{"formula": "TiVMo3", "sg": "Cmcm", "xc": "r2SCAN meta-GGA", "remark": "metallic, and in good metals electrons carry most of the heat", "B/G": 4.11, "longitudinal acoustic velocity [km/s]": 5.83, "transverse speed of sound [km/s]": 2.50, "average acoustic velocity [km/s]": 2.82, "Debye characteristic temperature [K]": 340, "theoretical minimum κL [W m⁻¹ K⁻¹]": 0.99}
{"formula": "ordered CuBSe0.5S1.5(1 1 -1) surface", "sg": "C2", "case": "S-terminated, with Cu beneath, from the bulk band edges", "xc": "HSE06 hybrid DFT", "conduction band minimum below the vacuum level [eV]": 3.2}
{"formula": "BaCuZn3", "sg": "I4mm", "xc": "PET-OMAD-S (machine-learned potential)", "remark": "doubtful: it relaxed to a cell whose proportions differ from the given one's by over 8%", "formation energy [eV/atom]": -0.1}
{"formula": "Au2O3(100)/Zn2SnO4(001) [spinel (100)]", "xc": "r2SCAN+rVV10", "work of separation [J/m^2]": 1.45, "shortest film–substrate distance [Å]": 1.97, "interfacial dipole [eV]": 0.362}
{"formula": "Ta2O5(0 1 0) surface", "sg": "Pnma", "case": "on: cation", "xc": "r2SCAN meta-GGA", "remark": "with the H2O split", "Ead of H2O on a metal(loid) cation [eV]": -1.08, "cation-site adsorption energy of H2O relative to that of NH3 [eV]": 0.23}
{"formula": "V2In3", "sg": "C2/m", "xc": "HSE06 hybrid DFT", "calculated bandgap energy [eV]": 0.0}
{"formula": "ScNbSnC", "sg": "P-6m2", "xc": "r2SCAN meta-GGA", "wavelength at the reflectance minimum [nm]": 430, "reflectance at the local minimum of the reflection spectrum [%]": 42}
{"formula": "K2MgF4", "sg": "I4/mmm", "case": "at 300 K", "xc": "r2SCAN meta-GGA", "lattice thermal conductivity κL in the a direction [W m⁻¹ K⁻¹]": 4.8, "lattice thermal conductivity along the b axis [W m⁻¹ K⁻¹]": 4.8, "κph ∥ c [W m⁻¹ K⁻¹]": 2.4}
{"formula": "CdSiAsP", "sg": "Cc", "case": "Si-site vacancy (V_Si)", "xc": "r2SCAN with HSE06 band edges", "(2+/+) double donor level above the valence band [eV]": 0.50, "(2+/+) double donor level below the conduction band [eV]": 1.32, "(+/0) donor level above the valence band [eV]": 0.60, "(+/0) donor level below the conduction band [eV]": 1.22, "(0/2-) transition level above the valence band [eV]": 1.25, "(0/2-) transition level below the conduction band [eV]": 0.57}
{"formula": "Pd3Zn3Al2", "sg": "P-62m", "xc": "r2SCAN meta-GGA", "imaginary dielectric function ε2 (interband only) at 3 eV": 8.6, "imaginary dielectric function ε2 (interband only) at 5 eV": 7.4}
{"formula": "monazite CePO4", "xc": "r2SCAN+U", "distance between the nearest phosphorus and oxygen atoms [Å]": 1.53, "distance between the nearest cerium and oxygen atoms [Å]": 2.45}
{"formula": "CuIn4AlSe8", "sg": "P-42m", "xc": "r2SCAN+rVV10", "heat capacity per unit mass at constant volume and 298 K [J g⁻¹ K⁻¹]": 0.280}
{"formula": "ordered In0.25Ga0.25Al0.5P0.75Sb0.25", "sg": "Cm", "xc": "r2SCAN+D3(BJ)-ATM", "conduction-band effective mass [m_e]": 0.28}
{"formula": "Cs4ICl3", "sg": "Cmmm", "xc": "r2SCAN+rVV10 shifted to the HSE06 gap", "static index of refraction (electronic only)": 1.62, "optical dielectric constant": 2.62, "optical constant n at 589 nm": 1.64, "zero-frequency electronic birefringence Δn(0)": 0.003, "double refraction for 589 nm light": 0.003, "Abbe number Vd": 38}
{"formula": "orthorhombic SrZrO3", "sg": "Pnma", "case": "3d5/2 core orbital of strontium", "xc": "HSE06 hybrid DFT", "BE relative to the VBM [eV]": 129.34}
{"formula": "RhPtBi4", "sg": "P2_1/c", "xc": "r2SCAN+rVV10", "L* (CIELAB colour)": 84, "colour parameter a*": -1, "b* coordinate in CIELAB colour space": 1, "metric chroma C*ab": 1}
{"formula": "AgB4O6F", "sg": "C2", "xc": "GW (G₀W₀@r2SCAN)", "calculated bandgap energy [eV]": 7.0}
{"formula": "Sr2PdGa3Ge4", "sg": "P-4m2", "xc": "r2SCAN meta-GGA", "real part of the dielectric function at 633 nm": -0.43, "imaginary permittivity ε″ at 633 nm": 21}
{"formula": "K6MgO4(21-30) surface", "sg": "P6_3mc", "case": "K-terminated, with K (out of KMgO), K, half a plane of O, half a plane of O, 2 K, half a plane of O, MgO (out of KMgO) and K beneath, from the bulk band edges", "xc": "r2SCAN meta-GGA", "remark": "The ionisation energy lies outside the usual range, so it may be wrong", "conduction band minimum below the vacuum level [eV]": -0.6}
{"formula": "La8Mg2In", "sg": "C2/m", "xc": "r2SCAN meta-GGA", "spectral width of the hyperbolic regime [eV]": 0.00, "interband ε2 averaged over 800–2500 nm": 50}
{"formula": "SrGeN2", "sg": "I-42d", "xc": "r2SCAN meta-GGA", "unit-cell edge length a [Å]": 5.657, "c lattice constant [Å]": 7.192, "ρ [g/cm^3]": 5.433, "⟨dNN⟩ [Å]": 2.057}
{"formula": "Mg3Se2S", "sg": "Cc", "case": "Mg-site vacancy (V_Mg), lattice site 4a (0.02 0.42 0.01), growth environment most favourable for its incorporation", "xc": "r2SCAN+rVV10 with HSE06 band edges", "remark": "further charges may be stable", "defect formation energy at the valence band maximum (q = +4) [eV]": 1.93, "defect formation energy at the valence band maximum (q = +3) [eV]": 1.20, "defect formation energy at the valence band maximum (q = +2) [eV]": 1.00, "defect formation energy at the valence band maximum (q = 0) [eV]": 3.17, "defect formation energy at the valence band maximum (q = -1) [eV]": 3.79, "defect formation energy at the valence band maximum (q = -2) [eV]": 6.17}
{"formula": "KTl2InBr4", "sg": "P2/m", "case": "biaxial ε∥ = -1.6%, (100) plane", "xc": "PET-OMat-S (machine-learned potential)", "atomic volume [Å³ per atom]": 38}
{"formula": "CrP4", "sg": "C2/c", "xc": "r2SCAN meta-GGA", "K0 [GPa]": 96, "lab value": "bulk modulus = 132.3 GPa (powder, X-ray diffraction in a diamond anvil cell)"}
{"formula": "BaSi2Te5", "sg": "Fd-3m", "xc": "HSE06 hybrid DFT", "calculated smallest direct gap [eV]": 1.72, "calculated Eg^SOC [eV]": 1.63}
{"formula": "C18H48Si4Sn", "sg": "R3", "xc": "r2SCAN+rVV10 shifted to the HSE06 gap", "static index of refraction (electronic only)": 1.68, "optical dielectric constant": 2.82, "optical constant n at 589 nm": 1.71, "zero-frequency electronic birefringence Δn(0)": 0.003, "double refraction for 589 nm light": 0.004, "Abbe number Vd": 32}
{"formula": "LuRh/amorphous Al2O3 stack", "xc": "r2SCAN with HSE06 band edges", "remark": "a learned potential made the glass; doubtful", "φBp [eV]": 4.688}
{"formula": "NaBaPdF6", "sg": "C2", "xc": "r2SCAN meta-GGA", "distance between the nearest palladium and fluorine atoms [Å]": 1.96, "distance between the nearest sodium and fluorine atoms [Å]": 2.23, "distance between the nearest barium and fluorine atoms [Å]": 2.56}
{"formula": "AuHgS", "sg": "Cmcm", "xc": "DFT (PBEsol)", "ρ [g/cm^3]": 9.772, "⟨dNN⟩ [Å]": 2.415, "unit-cell edge length a [Å]": 4.172, "b-axis lattice constant [Å]": 10.60, "c lattice constant [Å]": 6.602, "average of the 3 shortest interatomic distances from the Hg site [Å]": 2.776}
{"formula": "fluorite PuO2", "xc": "r2SCAN and HSE06", "optical dielectric constant": 5.36, "vibrational part of the static dielectric constant": 12.6, "refractive index": 2.32, "birefringence": 0.000, "reflectance R (hν < Eg)": 0.157, "electronic part of the polarisability (αel) [Å³ per formula unit]": 5.58, "lab value": "refractive index = 2.4 (cubic, at 589 nm)"}
{"formula": "monoclinic ZrO2", "sg": "P21/c", "case": "interstitial Co", "xc": "HSE06 hybrid DFT", "ZPL energy for hole capture by the +1 charge state [eV]": 3.07, "structural relaxation energy after a defect of charge +1 captures a hole [eV]": 1.28, "⟨ħω⟩ (h⁺ capture, initial q = +1) [meV]": 65, "lower limit of the Huang-Rhys parameter for hole capture at q = +1": 19.6, "classical energy barrier for hole capture by multiphonon emission at charge +1 [eV]": 0.63, "PL peak position for radiative hole capture by the +1 charge state [eV]": 1.79}
{"formula": "HgGa4P4Se", "sg": "R3m", "xc": "r2SCAN meta-GGA", "Hg 5d PDOS per atom integrated over occupied states": 9.9, "centre of gravity of the occupied Hg 5d states with respect to the top of the valence band [eV]": -7.10, "Ga 4s PDOS per atom integrated over occupied states": 1.0, "centre of gravity of the occupied Ga 4s states with respect to the top of the valence band [eV]": -7.54, "Ga 4p PDOS per atom integrated over occupied states": 1.8, "P 3p PDOS per atom integrated over occupied states": 3.8}